With DFT (r2SCAN), we obtain for CaZnAl (C2/m) (remark: metallic, and in good metals electrons carry most of the heat) an electronic thermal conductivity κe at 300 K estimated using the Wiedemann-Franz law of 30 W/m·K, a B/G ratio of 1.43, a longitudinal elastic wave velocity (vl) of 5.48 km s⁻¹, a transverse acoustic velocity of 3.29 km s⁻¹, an average elastic wave velocity vm of 3.64 km s⁻¹, a Debye temperature (ΘD) of 390 K and a κ_min of 0.87 W/m·K.
Calculations on AuSbCl6 (P-1) with r2SCAN+rVV10 shifted to the HSE06 gap yield a n at 589 nm along the indicatrix axis 43° from the crystallographic c axis of 2.01, a refractive index n at 53° from [100] (λ = 589 nm) of 2.20 and a n (λ = 589 nm, E at 32° to b) of 4.22.
With LAK, we obtain for Ti₃O₅(OH)₂ (#12) (on the r2SCAN+rVV10 structure) a computed bandgap of 3.66 eV. In experiments on Ti3O5(OH)2 (layered trititanate, C2/m), the band gap is 3.65 eV (nanostructure, UV-vis diffuse reflectance).
With r2SCAN+rVV10, we obtain for Ba₂GeTe₂S₂ (#11) a VB1–VB2 splitting of 0.42 eV.
With DFT (r2SCAN), we obtain for YbCoC2 (Amm2) a real permittivity ε′ at 633 nm of 5.9 and an imaginary part of the relative permittivity at 633 nm of 13.
Calculations on Ti₄NbBi₄ (#87) with DFT (r2SCAN) yield a Drude plasma frequency of 2.40 eV, a vF,rms of 2.81 ×10⁵ m/s, a ρ0 × λ of 26.4 ×10⁻¹⁶ Ω m², a minimum plasma energy ħω_p of 1.91 eV, an ωp,max of 3.16 eV and a ρλ product along the best axis of 17.7 ×10⁻¹⁶ Ω m².
With DFT (r2SCAN), we obtain for SrMg₂Ti₂O₇ (#44) (remark: has imaginary modes) an ε_inf of 4.57, an optical refractive index of 2.14, an optical anisotropy Δn of 0.141, a reflectivity below the band gap of 0.132, an electronic part of the polarisability (αel) of 17.3 Å³ per formula unit and a highest longitudinal-optic (LO) polar mode frequency of 854 cm⁻¹.
With DFT (r2SCAN), we obtain for AgAl₇ (#166) an imaginary part of the interband dielectric function at 3 eV of 9.0 and an imaginary part of the interband dielectric function at 5 eV of 1.9.
With HSE06 with spin–orbit coupling, we obtain for LaAg₂BiO₂Se₂ (#99) an undoped Seebeck coefficient at 600 K in the density-of-states scattering model of -750 μV K⁻¹ and an undoped Seebeck coefficient at 900 K in the density-of-states scattering model of -489 μV K⁻¹.
With DFT (r2SCAN), we obtain for SrPdSn₆ (#38) a Sr 4d PDOS at EF (states/eV/Sr atom) of 0.35, a Pd 4d PDOS at EF (states/eV/Pd atom) of 0.17, a Sn 5s PDOS at EF (states/eV/Sn atom) of 0.061 and a Sn 5p PDOS at EF (states/eV/Sn atom) of 0.40.
With r2SCAN with HSE06 band edges, we obtain for the CdSe(101̄0)/C₄₉-TiSi₂ interface (remark: this method failed a lab check: a barrier's change between two contacts on one III–V crystal; this method failed a lab check: a barrier's change between two nitrides or other such compounds on Si or Ge) an n-type Schottky barrier height of -0.04 eV and a p-type Schottky barrier height of 1.46 eV.
Calculations on W on Sn's site in amorphous SnO2 with hybrid DFT (HSE06) (remark: this method failed its lab check; a learned potential made the glass; often metastable) yield a std. dev. of the +2/+1 charge transition level (above VBM, over sites) of 0.32 eV.
With hybrid DFT (HSE06), we obtain for Ag₇SeF₅ (#63) a computed bandgap of 0.00 eV.
Calculations on La(CN₂)Cl (#11) with DFT (r2SCAN) yield a 11 component of the elastic stiffness tensor in Voigt notation of 194 GPa, a 12 component of the elastic stiffness tensor in Voigt notation of 71.5 GPa, a 13 component of the elastic stiffness tensor in Voigt notation of 35.7 GPa, a 22 component of the elastic stiffness tensor in Voigt notation of 136 GPa, a 23 component of the elastic stiffness tensor in Voigt notation of 57.4 GPa and a 33 component of the elastic stiffness tensor in Voigt notation of 110 GPa.
With r2SCAN+U, we obtain for CrTi₃V₂(PO₄)₆ (#146) a saturation magnetisation μ_0M_s of 0.11 T.
Calculations on La₂Zn₃Ga₄Sn (#115) with DFT (r2SCAN) (remark: metallic, and in good metals electrons carry most of the heat) yield a longitudinal elastic wave velocity (vl) of 4.14 km s⁻¹, a transverse acoustic velocity of 2.23 km s⁻¹, an average elastic wave velocity vm of 2.49 km s⁻¹, a Debye temperature (ΘD) of 271 K and a κ_min of 0.64 W/m·K.